Computed values

Calculations on Ga7P4Sb3 (#160) (biaxially strained by +1.5% in the (11-20) plane) with DFT-r2SCAN yield a cell volume per atom of 24.3 A^3/atom.
With r2SCAN+rVV10, we obtain for orthorhombic tin selenide (#62) a cell volume per atom of 27.2 A^3/atom. As measured, SnSe (Fm-3m) has a volume of 27.27 Å³/atom (diffraction).
With rigid-ion Morse (force field), we obtain for Mg2GeO4 (Imma) (-1% uniaxial strain along [001]) a cell volume per atom of 10.5 A^3/atom. Measurements on unstrained Mg2GeO4 (Fd-3m) find a volume of 10.01 Å³/atom (diffraction).
Calculations on CsC6 (#191) with DFT-r2SCAN yield a cell volume per atom of 13.6 A^3/atom.
With PET-OMAD-S (machine-learned potential), we obtain for ordered Ga0.5Al0.5P (#115) a cell volume per atom of 20.3 A^3/atom.
With optB88-vdW, we obtain for Hf2B (#160) a cell volume per atom of 16.2 A^3/atom.
With DFT-PBEsol, we obtain for tetragonal potassium niobate a cell volume per atom of 12.8 A^3/atom. Experiment gives KNbO3 (P4mm) a volume of 12.98 Å³/atom (diffraction).
With DFT-HSE06, we obtain for InAu2Sb (#6) (remark: doubtful: it relaxed to a cell whose proportions differ from the given one's by over 8%) a cell volume per atom of 22.0 A^3/atom.